Simulation summary

Y7RuI12 (R-3); HSE06; theoretical least direct gap 0.30 eV
BaC2O4 (P-1); HSE06; theoretical least direct gap 5.05 eV; theoretical band gap with spin-orbit coupling 4.88 eV
PmNpO4 (P4/mbm); r2SCAN (remark: 4f levels left out); theoretical least direct gap 0.94 eV; theoretical band gap with spin-orbit coupling 0.74 eV
Ba3In2O6 (I4/mmm); HSE06; theoretical least direct gap 2.86 eV; theoretical band gap with spin-orbit coupling 2.12 eV; vs observed: band gap = 2.8 eV (tetragonal, powder)
Li3NdPm2Te6 (C2/m); HSE06 (remark: 4f levels left out); theoretical least direct gap 2.03 eV; theoretical band gap with spin-orbit coupling 1.09 eV; theoretical least direct gap with spin-orbit coupling 1.97 eV
Ba3Mn2HfO9 (P63/mmc); HSE06; theoretical least direct gap 3.93 eV; theoretical band gap with spin-orbit coupling 3.92 eV
Sr2CuGa2As3 (P-6m2); HSE06; theoretical least direct gap 0.28 eV
Ga2BiP (I-42d); HSE06; theoretical least direct gap 0.55 eV; theoretical band gap with spin-orbit coupling 0.26 eV; theoretical least direct gap with spin-orbit coupling 0.26 eV
VS (Cmcm); r2SCAN; theoretical least direct gap 1.25 eV
MnAl(HPO4)2(OH)·6H2O (P-1); HSE06; theoretical least direct gap 5.43 eV
Sr2Ge (Fm-3m); HSE06; theoretical least direct gap 0.76 eV
Mn2NbO3(PO4) (Cm); r²SCAN+U; theoretical least direct gap 3.14 eV
NpF5 (C2/c); HSE06; theoretical least direct gap 3.63 eV
GdInO3 (P63cm); HSE06; theoretical least direct gap 3.67 eV
KZnInCl4 (P21/m); r²SCAN+rVV10; theoretical least direct gap 4.12 eV
Cs2Sb (Pnma), geometry from r2SCAN plus rVV10 nonlocal correlation; LC-ωPBE; theoretical least direct gap 5.08 eV